crystal & case & experiment & theory & lowest optical phonon at the zone centre (negative if imaginary) [cm⁻¹] & mean electronic relative permittivity & long-wavelength refractive index (mean over directions) & birefringence (extraordinary less ordinary index) \\
\hline
15R-SiC & at 10 GPa & SiC (15-layer polytype, R3m): size of the birefringence = 0.0474 (doped, at 584 nm, interference fringes in a prism); SiC (15R, R3m) at ambient pressure: electronic permittivity = 6.52 (in the basal plane, 300 K), refractive index = 2.65 (in the basal plane) & PBEsol & 161.3 & 7.088 & 2.662 & 0.053 \\